Computed values

| Crystal | Symmetry | Method | Volume at 300 K with vibrations by PBEsol [Å³ per atom] | experiment |
|---|---|---|---|---|
| Nb<sub>3</sub>Te<sub>4</sub> | P6<sub>3</sub>/m, hexagonal | PBEsol, at 300 K with vibrations | 25.49 | volume = 25.69 Å³/atom (diffraction) |
| Mg<sub>5</sub>TlGa<sub>2</sub> | I4/mcm, tetragonal | PBEsol, at 300 K with vibrations | 21.66 | - |
| Yb<sub>2</sub>InGe<sub>2</sub> | P4/mbm, tetragonal | PBEsol, at 300 K with vibrations | 22.26 | volume = 22.30 Å³/atom (120 K, diffraction) |
| KW<sub>2</sub>O<sub>6</sub> | Fm-3m, cubic | PBEsol, at 300 K with vibrations | 12.84 | - |
| LaTiSbO<sub>6</sub> | P312, trigonal | PBEsol, at 300 K with vibrations | 13.62 | - |
| hexagonal antiperovskite Ba<sub>3</sub>BiN | - | PBEsol, at 300 K with vibrations | 33.29 | - |
| HoTl | Pm-3m, cubic | PBEsol, at 300 K with vibrations | 25.96 | volume = 26.05 Å³/atom (diffraction) |
| CsTlO2 | R-3m | PBEsol, at 300 K with vibrations | 18.27 | - |
| Rh<sub>3</sub>Pb<sub>7</sub> | Im-3m, cubic | PBEsol, at 300 K with vibrations | 23.46 | - |
| La2Rh2In | P4/mbm | PBEsol, at 300 K with vibrations | 22.83 | - |
| Er<sub>2</sub>CBi | P6<sub>3</sub>/mmc, hexagonal | PBEsol, at 300 K with vibrations | 21.54 | - |
| TmHg<sub>2</sub>Zn | Fm-3m, cubic | PBEsol, at 300 K with vibrations | 20.53 | - |
| LuMn<sub>2</sub>B<sub>6</sub> | Immm, orthorhombic | PBEsol, at 300 K with vibrations | 8.69 | - |
| YHgTlPb | P42/mmc | PBEsol, at 300 K with vibrations | 25.61 | - |
| Ti<sub>3</sub>Nb<sub>2</sub>Si<sub>3</sub>C | P6<sub>3</sub>/mcm, hexagonal | PBEsol, at 300 K with vibrations | 14.12 | - |
| Ac<sub>4</sub>Pb<sub>3</sub> | I-43d, cubic | PBEsol, at 300 K with vibrations | 37.75 | - |
| ScTh<sub>2</sub>PSe<sub>4</sub> | C2/c, monoclinic | PBEsol, at 300 K with vibrations | 24.50 | - |
| Al | Fm-3m, cubic | PBEsol, at 300 K with vibrations | 16.53 | volume = 16.60 Å³/atom (diffraction) |
| Y<sub>2</sub>PSe | I4<sub>1</sub>/amd, tetragonal | PBEsol, at 300 K with vibrations | 22.73 | - |
| Na<sub>3</sub>TbTl<sub>4</sub> | I-4m2, tetragonal | PBEsol, at 300 K with vibrations | 26.38 | - |
| β′-AgZn | Pm-3m, cubic | PBEsol, at 300 K with vibrations | 15.46 | volume = 15.72 Å³/atom (diffraction) |
| Pr2MgAu5Hg2 | R-3m | PBEsol, at 300 K with vibrations | 21.93 | - |
| CaTl<sub>3</sub> | Pm-3m, cubic | PBEsol, at 300 K with vibrations | 27.81 | volume = 27.54 Å³/atom (diffraction) |
| LaRuGeSi<sub>2</sub> | I4mm, tetragonal | PBEsol, at 300 K with vibrations | 18.44 | - |